r²SCAN+D4 predicts that germanium selenide (GeSe) [Pnnm] has a volume per atom of 24.2 A^3/atom. When GeSe (Pnma) is measured, the volume is 22.57 Å³/atom (diffraction). HSE06 predicts that a (0 1 0) slab of Cs₄Zn₃F₁₀ [Cmce] (outermost layer CsF, subsurface Zn, from the bulk band edges) has an E_vac − E_VBM of 7.26 eV. r²SCAN+rVV10 predicts that the SiO₂ (100) (I-42d)/SrV₂O₆ (001) (Pnma) interface has a minimum atom–atom distance between film and substrate of 1.65 Å. r²SCAN gives Pr₃WO₆(BO₃) [P6₃] a principal component of the electric field gradient at the tungsten site of -26.8 ×10²¹ V/m², an EFG asymmetry parameter η at the W site of 0.00, a principal component of the electric field gradient at the boron site of 2.71 ×10²¹ V/m², an EFG asymmetry parameter η at the B site of 0.00, a B quadrupolar coupling magnitude of 2.66 MHz and a max. NQR freq. (B) of 1.33 MHz.